| Formula | Symmetry | System | Theory | Remark | Result | lab value |
|---|---|---|---|---|---|---|
| MnNi | P6̄m2 | - | PBEsol+DMFT | not the ground state | linear specific heat coefficient γ 20.68 mJ/(mol K²) | MnNi (L1_0, P4/mmm): Sommerfeld coefficient = 0.62 mJ/(mol K²) (low-temperature specific heat) |
| Rh₂CuZn₈ | Immm | - | r²SCAN | - | distance to the convex hull 86 meV per atom; cohesive energy of the solid 2.64 eV/atom; DOS at EF 0.31 per eV per atom; γ_band 8.0 mJ/(mol K²); volumetric mass density 8.66 g/cm3 | - |
| BaLa2MgCo | P4/mmm | - | r²SCAN | - | distance to the convex hull 122 meV per atom; cohesive energy of the solid 3.22 eV/atom; DOS at EF 0.78 per eV per atom; γ_band 9.20 mJ/(mol K²); volumetric mass density 5.16 g/cm3 | - |
| (112̄0) Nb₄ZnSnC₂ surface | P6̄m2 | t_film = 4.8 Å | PBEsol+DMFT | - | linear specific heat coefficient γ 13.712 mJ/(mol K²) | - |
| (001) LaNiAu₂ surface | Cmcm | t_film = 15.0 Å | PBEsol+DMFT | - | linear specific heat coefficient γ 4.544 mJ/(mol K²) | - |
| OsO₃F₂ (osmium trioxide difluoride) | P2₁/c | - | r2SCAN+rVV10 | - | Cv (T = 50 K) 25.2 J/(mol K); Cv (T = 100 K) 52.8 J/(mol K); Cv (T = 200 K) 90.0 J/(mol K); Cv (T = 298 K) 109.2 J/(mol K); Cv (T = 600 K) 134.4 J/(mol K); Cv (T = 1000 K) 143.4 J/(mol K) | - |
| CuZnCr₄S₈ | F4̄3m | - | r²SCAN | - | Cv (T = 50 K) 49 J/(mol K); Cv (T = 100 K) 153 J/(mol K); Cv (T = 200 K) 270 J/(mol K); Cv (T = 298 K) 309 J/(mol K); Cv (T = 600 K) 339 J/(mol K); Cv (T = 1000 K) 346 J/(mol K) | - |
| CrF₃ (chromium(III) fluoride) | R3̄c | - | r2SCAN, quasi-harmonic to first order, at constant pressure, with the electrons' part, if any | - | heat capacity at constant pressure at 300 K (r2SCAN) 80.0 J/(mol K) | heat capacity = 78.72 J/(mol K) (298.15 K, evaluated compilation) |
| Ca₂La₃Pt₂ | C2/m | - | r²SCAN | - | distance to the convex hull 34 meV per atom; cohesive energy of the solid 4.65 eV/atom; DOS at EF 0.70 per eV per atom; γ_band 11.48 mJ/(mol K²); volumetric mass density 6.61 g/cm3; ΔHf (incl. SOC) -0.732 eV/atom | - |
| AlGeSe | R3̄m | - | r2SCAN+rVV10 | - | Cv (T = 50 K) 19.8 J/(mol K); Cv (T = 100 K) 39.6 J/(mol K); Cv (T = 200 K) 60.3 J/(mol K); Cv (T = 298 K) 67.5 J/(mol K); Cv (T = 600 K) 72.9 J/(mol K); Cv (T = 1000 K) 74.1 J/(mol K) | - |
| CuSn with Fe substituted for 2 of the 10 Cu atoms | - | - | r²SCAN | - | relative formation volume -4.73 %; formation enthalpy -0.0088 eV/atom; formation energy relative to competing phases 0.0326 eV/atom | - |
| CoNiV₂Sb₄ | P3̄m1 | - | PBEsol+DMFT | - | linear specific heat coefficient γ 24.496 mJ/(mol K²) | - |
| In8W7Se15S7 | R3 | - | r2SCAN+rVV10, harmonic | - | edge wavenumber ratio ν_high/ν_low for the first gap in the r2SCAN lattice vibration spectrum (1 in the absence of a gap) 1.04; r2SCAN ZPE 35.3 meV per atom; lattice vibrational entropy (r2SCAN, T = 298 K) 1228 J/(mol K) | - |
| Sr₅Zn₄Ga | P4/mmm | - | r²SCAN | - | distance to the convex hull 54 meV per atom; cohesive energy of the solid 1.98 eV/atom; DOS at EF 0.63 per eV per atom; γ_band 15.0 mJ/(mol K²); volumetric mass density 4.36 g/cm3 | - |
| CuAu₂Sn₄ | C2/m | - | r²SCAN | - | distance to the convex hull 15 meV per atom; cohesive energy of the solid 3.47 eV/atom; DOS at EF 0.31 per eV per atom; γ_band 5.11 mJ/(mol K²); volumetric mass density 9.82 g/cm3; ΔHf (incl. SOC) -0.079 eV/atom | - |
| PdIn₂Se₄ | P4/mcc | - | PET-MAD, harmonic, at constant volume, on a structure that the potential relaxed and DFT didn't | - | harmonic heat capacity at 298 K by a learned potential 167.3 J/(mol K) | - |